Crystal; Space group; expt.; Theory; Remark; Bulk over shear modulus; Longitudinal sound speed [km/s]; Transverse sound speed [km/s]; Mean sound speed [km/s]; Debye temperature [K]; Minimum lattice thermal conductivity [W/(m K)]
C20H14ClN; P-1, no. 2; -; r2SCAN+rVV10; -; 2.64; 3.30; 1.66; 1.86; 256; 0.79
CMg2SbSc; P4/mmm, no. 123; -; r2SCAN; metallic, and in good metals electrons carry most of the heat; 1.21; 6.61; 4.15; 4.57; 522; 1.2
CeRu4Sb12; Im-3; -; r2SCAN; -; 1.74; 4.71; 2.68; 2.98; 309; 0.68
Ti2NiP2; P63/mmc; -; r2SCAN; metallic, and in good metals electrons carry most of the heat; 2.02; 7.30; 3.99; 4.45; 551; 1.5
BaCaNiF6; P-31c; -; r2SCAN+U; -; 3.00; 4.77; 2.29; 2.58; 300; 0.79
SrCrO4; I41/amd; -; r2SCAN; -; 3.26; 5.08; 2.37; 2.67; 319; 0.88
strontium copper tellurate (Sr2CuTeO6); I4/m, no. 87; Debye temperature = 381 K (polycrystal, calorimetric, T^3 term of the heat capacity below 10 K); r2SCAN; -; 2.41; 5.80; 3.00; 3.36; 430; 1.2
Ba6Na2O15Si4; P21/c, no. 14; -; r2SCAN; -; 1.89; 5.34; 2.97; 3.31; 398; 1.0
AlO6ScY2; P21/c, no. 14; -; r2SCAN; -; 1.87; 8.10; 4.52; 5.03; 670; 1.9
As2Mn2Sr; I4/mmm, no. 139; As2Mn2Sr (trigonal CaAl2Si2-type, P-3m1): Debye temperature = 303 K (single crystal, calorimetric, heat capacity); r2SCAN; -; 2.31; 3.91; 2.05; 2.29; 244; 0.57
NbTi3Zn8; P3m1, no. 156; -; r2SCAN; metallic, and in good metals electrons carry most of the heat; 1.58; 5.72; 3.35; 3.71; 451; 1.1
C9H15N9OZn; Cc, no. 9; -; r2SCAN+rVV10; -; 3.62; 4.21; 1.89; 2.13; 302; 1.0
TmAlSi; Cmcm; -; r2SCAN; metallic, and in good metals electrons carry most of the heat; 1.38; 5.44; 3.30; 3.65; 409; 0.95
AsBi2Y3; P-3m1, no. 164; -; r2SCAN+rVV10; metallic, and in good metals electrons carry most of the heat; 1.61; 4.10; 2.39; 2.65; 258; 0.53
Mg2IrSb; P63/mmc; -; r2SCAN; metallic, and in good metals electrons carry most of the heat; 2.45; 4.53; 2.33; 2.61; 291; 0.72
GaGe3Rh4Sr2; P-4m2, no. 115; -; r2SCAN; metallic, and in good metals electrons carry most of the heat; 2.71; 4.72; 2.34; 2.63; 295; 0.74